With r2SCAN, we obtain for Y2Zn12Ga5 (R-3m, no. 166) an Y 4d PDOS at E_F (states/eV/Y atom) of 0.51, a Zn 3d PDOS at E_F (states/eV/Zn atom) of 0.009, a Ga 4s PDOS at E_F (states/eV/Ga atom) of 0.092 and a Ga 4p PDOS at E_F (states/eV/Ga atom) of 0.18.
With r2SCAN, we obtain for a (1 0 1)-oriented surface of ThRu2B2 (Fddd, no. 70) a γ_surf of 2.11 J/m².
With r2SCAN+U, we obtain for NiGaF6 (R-3, no. 148) (evaluated at temperature T = 300 K) a lattice thermal conductivity κ_L of an individual 100 nm crystallite along the a axis of 7.2 W/mK, a lattice thermal conductivity along the b axis within a single 100 nm grain of 7.2 W/mK and a lattice thermal conductivity κ_L of an individual 100 nm crystallite along the c axis of 9.8 W/mK.
With r2SCAN+rVV10 with HSE06 band edges, we obtain for Pb incorporated on the Bi sublattice in SrBi2O4 (C2/m, no. 12) (Wyckoff 4i, x = 0.42, y = 0, z = 0.73, growth conditions giving the defect its lowest formation energy) a defect formation energy at mid-gap of 0.35 eV.
With r2SCAN, we obtain for La4O4TeSe (P4/mmm, no. 123) a compression modulus of 73 GPa.
Calculations on CsSmCdTe3 (Cmcm) (at 300 K) with r2SCAN+rVV10 yield a median v_g (heat carriers, highest-κ direction) of 1.1 km/s and a median lifetime of heat-carrying phonons along the direction of highest thermal conductivity of 12 ps.
Measurements on AlAsO4 (low-quartz type, P3121) find a bulk modulus of 36 GPa (single crystal, single-crystal X-ray diffraction in diamond-anvil cell). With SevenNet-0 (machine-learned potential), we obtain for AlAsO4 (Cmmm) a compression modulus of 199 GPa.
With r2SCAN with HSE06 band edges, we obtain for a Mo-on-Mg antisite defect in double perovskite strontium magnesium molybdate (I4/m, no. 87) (remark: further charges may be stable) a zero-phonon energy for hole capture at a centre of charge +3 of 3.00 eV, a structural relaxation energy after a defect of charge +3 captures a hole of 1.24 eV, an average phonon energy ⟨ħω⟩ for hole trapping at a defect of charge +3 of 78 meV, a Huang–Rhys factor (lower bound) for hole capture in the +3 charge state of 16.0, a crossing-point barrier for nonradiative multiphonon hole capture by the center in charge state +3 of 0.62 eV and a PL band maximum ħω_max for radiative capture of a VBM hole in charge state +3 of 1.75 eV.
With r2SCAN+rVV10, we obtain for C16H16N2S2 (P-1, no. 2) a m*_DOS (electrons) of 9.2 m0, an effective density of states in the conduction band at 300 K of 6.9e+20 cm^-3, an energy difference between the first and second conduction bands of 0.00 eV, a hole mass of 12 m0, a hole density-of-states effective mass of 9.3 m0 and a N_V (300 K) of 7.1e+20 cm^-3.
Calculations on L12 NbIr3(100) grown on zinc-blende BeTe(100), lattice match 2 with r2SCAN+rVV10 yield a smallest cross-interface atomic separation of 2.40 angstrom and an interfacial dipole of -1.17 eV.
Calculations on In4PAs2Sb (I-42m, no. 121) with r2SCAN+D3(BJ) yield an average volume per atom of 28.9 Å³ per atom.
Calculations on a neutral Si-on-Co antisite defect in Sr2RuCoSi2 (P-4m2, no. 115) (24-atom host supercell, chemical potentials taken from the elemental phases) with r2SCAN yield an E_f of 1.17 eV.
With HSE06+SOC, we obtain for MgPTe3 (C2/m, no. 12) an intrinsic Seebeck coefficient at 900 K of -275 uV/K.
With r2SCAN+rVV10 shifted to the HSE06 gap, we obtain for MoO(P2O7) (C2/m, no. 12) a calculated excess of the optical onset over the energy gap of 0.47 eV, an optical absorption edge at 10 μm⁻¹ (direct transitions only) of 3.56 eV, an absorption coefficient at 589 nm from direct transitions of 0.00 per μm and a η_max of an ideal 0.5 μm thick solar cell (direct transitions only) of 3.7 %.
Calculations on NbCo4Cu (F-43m, no. 216) with r2SCAN yield an electric field gradient V_zz at Nb of 0.00 ×10²¹ V/m², an electric field gradient V_zz at Co of -4.53 ×10²¹ V/m², a Co-site field-gradient asymmetry parameter of 0.00, a magnitude of C_Q(Co) of 46.1 MHz, a max. NQR freq. (Co) of 9.87 MHz and an electric field gradient V_zz at Cu of 0.00 ×10²¹ V/m².
With r2SCAN, we obtain for CsZr4O4(AsO4)3 (P-42m, no. 111) a compression modulus of 40 GPa.